DFT (r2SCAN) run on cubic Cs2PtBr6 (cesium hexabromoplatinate) (Fm-3m), on the lattice of Cs2NpBr6 finished: calculated energy band gap = 1.8 eV [lab value: unstrained Cs2PtBr6 (Fm-3m): optical gap 1.88 eV (powder)]
hybrid DFT (HSE06) run on trigonal LiBa2TcH6 (lithium barium technetium hydride) (P-3m1) finished: calculated energy band gap = 2.5 eV
G0W0 with spin-orbit coupling run on rhombohedral Po1 S23 Sn12 (R3) finished: calculated energy band gap = 1.7 eV
DFT-PBEsol run on orthorhombic TaSi2 (tantalum disilicide) (Cmcm) finished: calculated energy band gap = 0.0 eV [lab value: TaSi2 (P6422): band gap 0 eV (a metal, no gap)]
DFT (r2SCAN) run on CeCoPH (P4/nmm) finished: calculated energy band gap = 0.0 eV
DFT (r2SCAN) run on tetragonal Y2MgZn7 intermetallic (P-4m2) finished: calculated energy band gap = 0.0 eV
DFT (r2SCAN) run on HgAsP (P41212) finished: calculated energy band gap = 0.7 eV
hybrid DFT (HSE06) run on ErLu2N3 (P-3m1) (remark: 4f levels left out) finished: calculated energy band gap = 0.9 eV
hybrid DFT (HSE06) run on rhombohedral Ag5IO6 (silver orthoperiodate) (R-3c) finished: calculated energy band gap = 1.1 eV [lab value: band gap 1.4 eV (optical)]
r2SCAN+rVV10 run on monoclinic As1 Cd3 Cl1 I2 (Pm) finished: calculated energy band gap = 1.3 eV
hybrid DFT (HSE06) run on MgMn2(PO4)2F2 (P1) finished: calculated energy band gap = 3.1 eV
hybrid DFT (HSE06) run on ferrotapiolite (iron(II) tantalate) finished: calculated energy band gap = 2.5 eV
vdW-DF-cx run on Mg2ZrO4 (Pbam), on the lattice of Mg2TiO4 finished: calculated energy band gap = 3.7 eV
hybrid DFT (HSE06) run on Cu2ZnGeS2Se2 (Pmn21), (110) surface, 10.0 Å film finished: calculated energy band gap = 2.1 eV [lab value: Cu2ZnGeS2Se2 (alloy, I-4): band gap 1.69 eV (film, external quantum efficiency edge)]
hybrid DFT (HSE06) run on tetragonal MgGaAlTe4 (magnesium gallium aluminum telluride) (I-4) finished: calculated energy band gap = 2.2 eV
rSCAN run on tetragonal Be1 Mg3 N2 O1 (P4/mmm) finished: calculated energy band gap = 1.8 eV